First-principles data

When tetragonal iridium dioxide (space group P4<sub>2</sub>/mnm) (+1.2% (001) biaxial strain) is calculated with BLYP, the cell volume per atom is 11.6 Å³/atom. As measured, unstrained IrO2 (P42/mnm) has a volume of 10.68 Å³/atom (diffraction).
When BaBO2(OH) (space group P21/c) is calculated with r2SCAN, the cell volume per atom is 12.2 Å³/atom.
We ran r²SCAN+rVV10 on orthorhombic BeThLaSi<sub>3</sub> (space group Fmmm) and found that its cell volume per atom is 20.0 Å³/atom.
We ran PET-OMat-S (machine-learned potential) on AlSb (space group F-43m) (+1.5% uniaxial strain along [111]) and found that its cell volume per atom is 30.5 Å³/atom. As measured, unstrained AlSb (F-43m) has a volume of 28.86 Å³/atom (diffraction).
We ran r²SCAN0 on CrVO4-type indium(III) phosphate (space group Cmcm) and found that its cell volume per atom is 11.9 Å³/atom. When it is measured, the volume is 11.75 Å³/atom (diffraction).
We ran LDA on rhombohedral NaP<sub>3</sub> (space group R-3m) and found that its cell volume per atom is 28.3 Å³/atom.
When ScIn2GaO6 (space group P-6m2) is calculated with PBE, the cell volume per atom is 12.6 Å³/atom.
We ran PBE on double perovskite cesium sodium yttrium fluoride and found that its cell volume per atom is 19.5 Å³/atom.
We ran r²SCAN+rVV10 on orthorhombic TaCuRb<sub>2</sub>S<sub>4</sub> (space group F222) and found that its cell volume per atom is 27.4 Å³/atom. Experimentally, TaCuRb2S4 (Fddd) has a volume of 28.19 Å³/atom (diffraction).
We ran LDA on α-magnesium antimonide (under 3 GPa pressure) and found that its cell volume per atom is 23.5 Å³/atom. When Mg3Sb2 (P-3m1) at ambient pressure is measured, the volume is 26.18 Å³/atom (diffraction).
We ran PBE on BaAu2S2 (space group I4/mmm) and found that its cell volume per atom is 23.1 Å³/atom. As measured, BaAu2S2 (I41/amd) has a volume of 26.10 Å³/atom (293 K, diffraction).
When L12 ScAl3 (space group Pm-3m) (at 5 GPa) is calculated with PBE+D2, the cell volume per atom is 16.2 Å³/atom.
When orthorhombic PuCsO<sub>4</sub> (space group Pmmm) is calculated with r2SCAN, the cell volume per atom is 19.8 Å³/atom.
We ran r2SCAN on tetragonal InPd<sub>5</sub>Se (space group P4/mmm) and found that its cell volume per atom is 16.5 Å³/atom.
When cubic barium hexaboride (space group Pm-3m) is calculated with PBEsol, the cell volume per atom is 10.9 Å³/atom. Experimentally, BaB6 (Pm-3m) has a volume of 11.11 Å³/atom (diffraction).
We ran r²SCANh on tetragonal ordered In<sub>0.5</sub>Ga<sub>0.25</sub>Al<sub>0.25</sub>N (space group I-4) and found that its cell volume per atom is 12.9 Å³/atom.
When CsCl-type ZnY (-3% [001] uniaxial strain) is calculated with PBEsol, the cell volume per atom is 21.7 Å³/atom. When unstrained ZnY (Pm-3m) is measured, the volume is 22.56 Å³/atom (diffraction).
We ran r2SCAN on monoclinic AuSbI<sub>2</sub>Br<sub>2</sub> (space group C2) and found that its cell volume per atom is 40.0 Å³/atom.
We ran r²SCAN+D4 on monoclinic S<sub>2</sub>O<sub>2</sub>Cl<sub>6</sub> (space group P2<sub>1</sub>/c) and found that its cell volume per atom is 26.2 Å³/atom.
When BiSbS2I2 (space group Pmc21) is calculated with r²SCAN+rVV10, the cell volume per atom is 30.5 Å³/atom.
When rhombohedral KSbS<sub>2</sub> (space group R-3m) is calculated with r²SCAN+rVV10, the cell volume per atom is 25.7 Å³/atom.
When rhombohedral aluminum metaphosphate (space group R32) is calculated with r2SCAN, the cell volume per atom is 15.5 Å³/atom. Experiment gives AlP3O9 (P21/c) a volume of 13.98 Å³/atom (296 K, diffraction).
When CoGe (space group P-62m) is calculated with PBE, the cell volume per atom is 14.0 Å³/atom.
We ran r²SCAN+rVV10 on triclinic InTlP<sub>2</sub>Se<sub>6</sub> (space group P-1) and found that its cell volume per atom is 26.6 Å³/atom. When it is measured, the volume is 26.06 Å³/atom (175 K, diffraction).